Benchmark for B2 MgAg (Pm-3m)

Thermal expansion at 300 K
- calculated, GGA-PBE: 22.46 10⁻⁶/K
- calculated, GGA-PBEsol: 20.64 10⁻⁶/K
- calculated, DFT-LDA: 19.19 10⁻⁶/K
- calculated, PET-OMAD-S (machine-learned potential): 23.11 10⁻⁶/K
- expt.: 21 10⁻⁶/K (293 K)

Heat capacity at 300 K
- calculated, GGA-PBEsol: 49.44 J/(K mol MgAg)
- calculated, GGA-PBE: 49.92 J/(K mol MgAg)
- calculated, DFT-LDA: 49.12 J/(K mol MgAg)
- calculated, PET-OMAD-S (machine-learned potential): 49.32 J/(K mol MgAg)
- expt.: 48.8 J/(mol K) (heat capacity, 290 to 373 K, mean over 17-100 C)
- expt.: 50.2 J/(mol K) (heat capacity, 298 K)

C12
- calculated, BEEF-vdW: 50.5 GPa
- calculated, r2SCAN meta-GGA: 61.67 GPa
- calculated, vdW-DF2: 46 GPa
- calculated, rev-vdW-DF2: 59.6 GPa
- calculated, HSEsol: 61 GPa
- calculated, HSE06 hybrid DFT: 54.9 GPa
- calculated, GGA-PBEsol: 64.3 GPa
- calculated, PBE+D3: 65.2 GPa
- calculated, PBEsol+D3(BJ): 74.61 GPa
- calculated, SevenNet-l3i5 (machine-learned potential): 59.03 GPa
- calculated, DFT-LDA: 73.3 GPa
- calculated, OFR2: 66.5 GPa
- calculated, EAM (force field): 76.47 GPa
- calculated, GGA-PBE: 55.89 GPa
- expt.: 56.35 GPa (single crystal, 300 K, ultrasonic pulse-echo)
- expt.: 59.3 GPa (beta', single crystal, 77 K)